Simulation summary

ZrNbN2 (space group P-6m2, no. 187)
functional: r²SCAN
density of states within about 0.2 eV of the Fermi energy: 0.375 states/eV per atom
avg. Fermi velocity vF: 4.248 10⁵ m/s
orientationally averaged unscreened plasma frequency: 4.156 eV
basal-plane Drude plasma energy ħω_p: 3.441 eV
intraband plasma energy for polarisation parallel to the c axis: 5.305 eV
orientationally averaged ρλ figure of merit: 13.47 10⁻¹⁶ Ω m²

BaNH (space group P4/nmm)
functional: r2SCAN+rVV10
D_calc: 4.65 g/cm3
energy of cohesion: 3.88 eV atom⁻¹

Cs2CuInCl6 (space group Fm-3m, no. 225)
functional: r2SCAN+rVV10
mean atomic volume: 26.1 Å^3/atom

cubic perovskite SrSiO3
functional: r²SCAN
ε∞ (r2SCAN): 3.67

GaAl2PAs2 (space group Cm, no. 8)
functional: PBEsol
remark: doubtful
CBM effective mass: 0.33 m_0

Fe2Pd4GaSb (space group R-3m, no. 166), double counting: fixed, kelvin: 600
functional: PBEsol+DMFT at 600 K with a fixed double counting
smaller of the magnetic-ion shares of the valence and conduction band edge states in DMFT, taken as 0 when no gap exists or a wide band sets it: 0.0 %

LiBiBeO3 (space group P-1)
functional: HSE06
calculated lowest direct bandgap: 4.61 eV

Tc4C (space group P-3m1, no. 164)
functional: r2SCAN+rVV10
E_form: 0.12 eV atom⁻¹

2H-Si, +2.4% strain along the [11-20] axis, no transverse cell relaxation
functional: LDA (VWN)
remark: doubtful: the gap is so narrow that the bands may be crossed or inverted
calculated bandgap energy: 0.05 eV
experiment: unstrained Si (4-layer polytype, P63/mmc): band gap 1.2 eV (optical transmission)

(0001) hexagonal GeO2 surface, thickness t = 9.6 Å
functional: rigid-ion Morse (force field)
surface formation energy: 1.22 J m-2

VTaN2 (space group Imm2, no. 44)
functional: PET-OMat-S (machine-learned potential)
remark: without LO-TO splitting
maximum zone-center phonon frequency (no LO-TO splitting): 646 1/cm

Ni2Ta6C3S6 (space group C2/m, no. 12)
functional: r2SCAN+rVV10
D_calc: 9.64 g/cm3
energy of cohesion: 6.91 eV atom⁻¹
density of states at the Fermi level: 0.24 per eV per atom

Hf2NiP (space group P21/m, no. 11)
functional: r²SCAN
E_form: -1.04 eV atom⁻¹

2H-AlP
functional: PBEsol
CBM effective mass: 0.32 m_0

Ti6Mn7H2 (space group C2/m, no. 12)
functional: r²SCAN
mean atomic volume: 13.1 Å^3/atom

MgPtCuIn (space group F-43m, no. 216)
functional: r²SCAN
shear elastic modulus: 32 GPa
Young's modulus: 87 GPa

Gd4Co3Al5 (space group R-3m, no. 166)
functional: r²SCAN
mean atomic volume: 18.7 Å^3/atom

BeScBO4 (space group I-4, no. 82)
functional: the learned potential PET-MAD, at its own relaxed structure and not DFT's
MLIP-relaxed volume: 9.35 Å^3/atom
formation energy from a machine learning potential at its own optimized geometries: -3.069 eV atom⁻¹
ΔE_MLIP vs. competing phases (all phases MLIP-relaxed): 131 meV per atom

hexagonal close-packed Zn
functional: r²SCAN
mean atomic volume: 14.6 Å^3/atom
experiment: volume 15.21 Å³/atom (diffraction)

Pb2ZrTiO6 (space group I4/m, no. 87)
functional: r²SCAN
mean atomic volume: 13.2 Å^3/atom

ThCu2GeSi (space group I4mm), (103) surface
functional: RPBE
RPBE adsorption energy of H: -0.15 eV
RPBE adsorption energy of CH3: 0.66 eV
E_ads(H) − E_ads(CH3) (RPBE): -0.81 eV

Li6BiSb (space group Pmmn, no. 59), (2,2) superlattice
functional: PBEsol
Debye temperature ΘD from the average sound velocity: 302.2 K

BeSO4 (space group P-43n)
functional: r2SCAN+rVV10
mean atomic volume: 14.2 Å^3/atom
experiment: BeSO4 (I-4): volume 11.59 Å³/atom (diffraction)

LiNiH2 (space group R-3m, no. 166)
functional: r²SCAN
D_calc: 4.14 g/cm3
formation energy with respect to competing phases: 92 meV per atom
energy of cohesion: 2.93 eV atom⁻¹
density of states at the Fermi level: 0.20 per eV per atom

YbB2S4 (space group I422)
functional: r2SCAN+rVV10
magnetic moment: 0.00 μB per atom

TiBr2F (space group P42/mmc)
functional: r2SCAN+rVV10
current spin polarization along the optimal direction: 0.0 %
maximum altermagnetic splitting ΔE_max: 0.00 eV
average AM spin splitting: 0.000 eV
energy of the lowest non-altermagnetic order relative to the lowest altermagnetic order: -0.3 meV per magnetic atom

LaBC5 (space group Cmcm, no. 63)
functional: r²SCAN
D_calc: 4.23 g/cm3
formation energy with respect to competing phases: 16 meV per atom
energy of cohesion: 7.14 eV atom⁻¹
density of states at the Fermi level: 0.30 per eV per atom

TiMoB4 (space group Cmcm)
functional: r²SCAN
D_calc: 6.04 g/cm3
formation energy with respect to competing phases: 50 meV per atom
energy of cohesion: 6.58 eV atom⁻¹
density of states at the Fermi level: 0.34 per eV per atom

LiVO3 (space group C2/c, no. 15)
functional: PBE
D_calc: 2.86 g/cm3
formation energy with respect to competing phases: 30 meV per atom
energy of cohesion: 5.63 eV atom⁻¹
experiment: density 3.005 g/cm³ (single crystal, Archimedes)

Pb2BiCl (space group P63/mmc)
functional: r2SCAN+rVV10
magnetic moment: 0.00 μB per atom

K2PtTe2 (space group Immm, no. 71)
functional: r2SCAN+rVV10
D_calc: 5.52 g/cm3
formation energy with respect to competing phases: -48 meV per atom
energy of cohesion: 3.53 eV atom⁻¹

Cs3LiPb4 (space group R3m)
functional: PBE
E_form: -0.20 eV atom⁻¹